First-principles data

With r2SCAN, we obtain for CaAg2(SeO3)2 (C2/m) an E_hull of 78 meV/atom, a cohesive energy of 3.87 eV atom⁻¹ and a density of 5.35 g/cm3.

Calculations on Pt substituting for Ag in AgTaS3 (Cmcm) (1 in 6) with HSE06 (remark: doubtful: it includes the strain energy of another functional's geometry) yield a ΔE_sub of 1.2 eV.

Calculations on SbSe2 (C2/m) (+2% biaxial strain in the (001) plane) with GLLB-SC yield a calculated band gap of 1.6 eV.

With r2SCAN+rVV10, we obtain for AgAuIn2S4 (I-42m) an E_hull of 94 meV/atom, a cohesive energy of 3.52 eV atom⁻¹, a density of 5.74 g/cm3 and a formation energy per atom including spin-orbit coupling of -0.443 eV atom⁻¹.

Calculations on Y3BiS6 (C2/m) with HSE06 yield a calculated band gap of 2.5 eV.

Calculations on K3TmF6 (P21/c) with r2SCAN shifted to the HSE06 gap (remark: 4f levels left out) yield a photon energy at which the direct absorption coefficient reaches 1 μm⁻¹ of 8.90 eV, a calculated onset–gap separation (E_onset − E_gap) of 0.14 eV, a photon energy at which the direct absorption coefficient reaches 10 μm⁻¹ of 9.58 eV, an α_direct at λ = 589 nm of 0.00 per μm and a η_max of an ideal 0.5 μm thick solar cell (direct transitions only) of 0.0 %.

Calculations on wolframite-type NiMoO4 (P2/c) (at a pressure of 20 GPa) with PBEsol+U yield a highest spin moment of any atom of 1.674 Bohr magnetons. Experiment gives NiMoO4 (C2/m) at ambient pressure an ordered moment of 1.62 μB (for Ni, 1.5 K, neutron powder diffraction).

Calculations on Sr4S3 (R-3m) with r2SCAN+rVV10 yield a reflectance at 450 nm of 8 %, a reflectance at 550 nm of 13 %, a reflectance at 633 nm of 10 % and a reflectance at 650 nm of 9 %.

With HSE03, we obtain for NiSn (P6/mmm) a lowest zone-center optical phonon frequency (negative if imaginary) of 83.46 cm^-1.

Calculations on C16H48Si8 (P-1) with r2SCAN+rVV10 shifted to the HSE06 gap yield a n(0) of 1.73, a clamped-ion dielectric permittivity ε(∞) of 3.00, a refractive index at 589 nm of 1.77, a birefringence Δn at long wavelengths of 0.053, a birefringence (λ = 589 nm) of 0.067 and a ν_d of 27.

With r2SCAN, we obtain for Sr3Mg4In4(121) surface (Immm) (Mg termination above In) a γ_surf of 0.7 J/m2.

With r2SCAN, we obtain for CaLaY2 (R3m) an energy width ΔE of the hyperbolic window of 0.00 eV and a ⟨ε_2^inter⟩ (800–2500 nm) of 38.

Calculations on Y6Ag5Au(100) surface (Cmmm) (Y6Ag5Au termination above Y6Ag5Au) with r2SCAN yield a WF of 3.3 eV.

Calculations on MgTi4Te8 (R-3m) with r2SCAN+rVV10 yield a μ_0M_s of 0.070 T and a spin polarization at the Fermi level of 74 %.

Calculations on BiSbS3 (C2/m) with r2SCAN+rVV10 (remark: elastically unstable) yield a second-order elastic constant C46 of -4.3 GPa.

With r2SCAN, we obtain for La2SiO4Se (Pbcm) a volume per atom of 16 Å^3/atom.